hexagonal Ca3Al5 (P6_3/mmc, hexagonal) | r²SCAN | heat of formation: -0.3 eV atom⁻¹
ZrNiAuAl (P-3m1) | HSE | lowest optical phonon frequency at Γ (imaginary shown as negative): 90.16 cm⁻¹
triclinic As2Se3 (P-1, triclinic), As_i, in the growth that favours it most | r2SCAN+rVV10 with HSE06 band edges | defect formation energy of the +3 charge state for E_F at the valence band edge: 1.27 eV | defect formation energy of the +2 charge state for E_F at the valence band edge: 1.19 eV | defect formation energy of the +1 charge state for E_F at the valence band edge: 0.71 eV | defect formation energy of the 0 charge state for E_F at the valence band edge: 1.56 eV | defect formation energy of the -1 charge state for E_F at the valence band edge: 2.51 eV
Cd2GeO4 (I-42m) | r²SCAN | heat of formation: -1.5 eV atom⁻¹
orthorhombic NdCrS3 (Pnma, orthorhombic) | r²SCAN | antiferromagnetic ordering temperature in the absence of 4f moments: 88 K | T_MF (4f moments excluded): 207 K | θ_CW without 4f moments: -12 K | magnon bandwidth W: 51 meV | maximum magnon velocity: 11 km s⁻¹ | min. magnon speed: 3.5 km s⁻¹
2H-TaS2 (P6_3/mmc, hexagonal), dilute Zr_Ta | r2SCAN+rVV10 | ΔH_sol at saturation: 1.01 eV | ΔV: 6.1 Å³ per solute atom | magnetic moment m of the solute: 0.2 μB
KLiNpTe3 (P21/m) | r2SCAN+rVV10 | electron m* at 4° relative to [101]: 5.6 m_0 | effective electron mass m*_e (∥ [10−1]): 44 m_0
SrMoS4 (I41/amd) | PET-OMAD-S (machine-learned potential) (remark: without LO-TO splitting) | highest Γ-point phonon frequency: 497 cm⁻¹
MnPd4Au (Cmmm) | r²SCAN | plasma energy: 4.92 eV | rms band velocity at the Fermi level: 5.00 ×10⁵ m/s | ρ·λ: 11.7 ×10⁻¹⁶ Ω m² | lowest plasma frequency ω_p: 4.71 eV | Drude plasma energy (maximum over directions): 5.10 eV | ρλ product along the best axis: 11.1 ×10⁻¹⁶ Ω m²
ZnGa2O4 (Cmcm) | GGA-PBEsol | static dielectric constant ε_0: 29 [expt.: ZnGa2O4 (Fd-3m): static permittivity = 10.5 (microwave Hakki-Coleman resonator)]
monoclinic ZnB2O4 (C2/c, monoclinic), at 600 K | r²SCAN | median mean free path (MFP) of heat-conducting phonons: 2.3 nm | median speed of heat-carrying phonons: 3.5 km s⁻¹ | median τ_ph (heat carriers): 0.76 ps
spinel CoFe2O4 (Fd-3m, cubic) | r2SCAN+U | electron effective mass: 1.60 m_0
triclinic MgAl2Si6O16 (P1, triclinic) | r2SCAN shifted to the HSE06 gap | refractive index in the long-wavelength limit: 1.49 | high-frequency dielectric constant: 2.23 | refractive index at 589 nm: 1.50 | long-wavelength birefringence: 0.007 | birefringence (λ = 589 nm): 0.007 | Abbe number (ν_d): 83
cubic SrMnIn3 (Pm-3m, cubic), +2% uniaxial strain along [001] | r2SCAN+rVV10 | calculated E_gap: 0.0 eV
orthorhombic Mg3Rh2Pt (Cmmm, orthorhombic) | r²SCAN | C11: 228 GPa | C12: 66.1 GPa | C13: 107 GPa | C22: 228 GPa | C23: 105 GPa | C33: 169 GPa
zinc-blende CuI | PBEsol, with HSE06's band energies | momentum scattering time of holes: 41 fs | μ_p along the axis of maximum hole mobility, from full matrix elements: 110 cm² V⁻¹ s⁻¹ | abs(S) at n_h = 10¹⁸ cm⁻³ (same model): 470 uV/K | density of states effective mass m*_d of holes from HSE06 bands: 0.98 m_0 | electron mobility weighted by the density-of-states effective mass to the power 3/2: 46 cm² V⁻¹ s⁻¹ | μ(m*_DOS/m_0)^(3/2) for holes: 110 cm² V⁻¹ s⁻¹
I4/mcm Ta5Si3(110) on Fd-3m C(110) | r2SCAN+rVV10 with HSE06 band edges (remark: this method failed a lab check: a barrier's change between two metals on one substrate) | n-type barrier height: 4.29 eV | p-type barrier height: 1.02 eV
K2Mg(H2P2O7)2·2H2O (P-1) | r²SCAN | energy above hull (E_hull): 0.0 meV per atom | cohesion energy: 4.60 eV atom⁻¹ | crystallographic density D_x: 2.28 g cm⁻³ [expt.: KMg0.5(H2P2O7)(H2O) (alloy, triclinic, P-1): density = 2.257 g/cm³ (X-ray density)]
orthorhombic MnFe2CoNi2 (Pmmm, orthorhombic) | PBEsol+DMFT | maximum long-time d-shell magnetic moment in the paramagnetic phase: 3.326 μB | largest instantaneous d-shell magnetic moment: 3.532 μB
rhombohedral Ta3Sb(PO4)6 (R3, rhombohedral) | r²SCAN | electron effective mass: 6.00 m_0
β-KBiS2, Sn_Bi, in the growth that favours it most | r2SCAN+rVV10 with HSE06 band edges | defect formation energy of the +1 charge state for E_F at the valence band edge: -1.21 eV | defect formation energy of the -1 charge state for E_F at the valence band edge: 1.98 eV
Pnma BaCO3(101) on Cmc21 Ge2ON2(110) | r2SCAN+rVV10 | interfacial work of separation: 1.35 J m-2 | shortest film–substrate distance: 1.86 angstrom | interface dipole Δ: -1.62 eV
tetragonal CaAu2Sn2 (I4/mmm, tetragonal) | PBEsol+D3(BJ) | heat of formation: -0.5 eV atom⁻¹
Ba3Ga3NbSi2O14 (P321), temperature: 300 | GGA-PBEsol | phonon thermal conductivity κ_ph in the best heat-conducting direction at room temperature (Boltzmann transport, PBEsol functional): 2.98 W/m·K | orientation-averaged κ_ph at room temperature with all elements monoisotopic, from PBEsol Boltzmann transport: 2.31 W/m·K | 4ph share of the total scattering rate of heat-carrying phonons in a PBEsol phonon BTE calculation at room temperature: 9.8 % | phonon mean free path at 50% cumulative lattice thermal conductivity at room temperature (BTE, PBEsol): 31.2 nm | phonon thermal conductivity in the a direction at room temperature from the BTE with PBEsol force constants: 1.96 W/m·K | lattice thermal conductivity along the b axis at room temperature from the Boltzmann transport equation with PBEsol: 1.96 W/m·K
orthorhombic YPdZn2 (Cmcm, orthorhombic) | r²SCAN | absorption cross section per unit volume of a small sphere in water from 400 to 700 nm: 22 μm²/μm³ | absorption cross section per unit volume of a small sphere in water from 700 to 1350 nm: 4.4 μm²/μm³
trigonal LaYCu2O4 (P-3m1, trigonal), 1 + 1 superlattice | HSE06+BSE (remark: doubtful) | E_b (lowest direct exciton): 0.952 eV | excitation energy of the lowest-lying bright excitonic state: 3.300 eV | n_BSE(589 nm): 2.343
monoclinic C7H6Cl2N4 (P2_1/c, monoclinic), V_H, site 4e at 0.23 0.15 0.2, in equilibrium with the phases into which the crystal would decompose | r2SCAN+rVV10 with HSE06 band edges (remark: further charges may be stable) | defect formation energy at mid-gap: 0.65 eV
tetragonal Sr2Rh4CuSb3 (P-4m2, tetragonal) | r²SCAN | DOS(E_F) (with SOC): 0.62 per eV per atom
monoclinic Au6In5 (C2/m, monoclinic) | HSE (remark: doubtful: it includes the strain energy of another functional's geometry) | heat of formation: -0.2 eV atom⁻¹
monoclinic AgInW2O8 (P2/c, monoclinic), electrons as charge carriers | HSE06 + SOC | S (300 K, doping 1e+18 cm⁻³): -728 uV/K | S (300 K, doping 1e+19 cm⁻³): -530 uV/K | S (300 K, doping 1e+20 cm⁻³): -333 uV/K | S (300 K, doping 1e+21 cm⁻³): -147 uV/K
MnCo2Rh (F-43m), (110) surface | r²SCAN | γ_surf: 1.9 J m-2
La2HfN2S2 (I4/mmm), holes | HSE06 + SOC | peak thermoelectric power factor per relaxation time at 900 K for a thermopower magnitude of 100 μV/K or more: 22 ×10¹⁰ W/(m K² s)